- K2BaTa2O7 (I4/mmm), external pressure of 16 GPa: MACE-MPA-0 (machine-learned potential) lowest optical phonon at the zone centre (negative if imaginary) 71.35 cm⁻¹
- Fe3Ge (Pm-3m): r2SCAN meta-GGA density of states within about 0.4 eV of the Fermi level 0.539 states/eV per atom, spin polarisation near the Fermi level -4.32 %, largest spin moment on one atom 2.543 μB [measured: ordered moment 2.2 μB (for Fe, by magnetisation measurements)]
- Pm-3n Mo3Si(110)/P-4m2 AlInP2(100) [zincblende (110)] interface: r2SCAN+rVV10 with HSE06 band edges (remark: this method failed a lab check: a barrier's change between two metals on one substrate) electron barrier 1.02 eV, hole barrier 1.16 eV
- Bi2Te3 (R-3c): r2SCAN meta-GGA lowest optical phonon at the zone centre (negative if imaginary) 14.31 cm⁻¹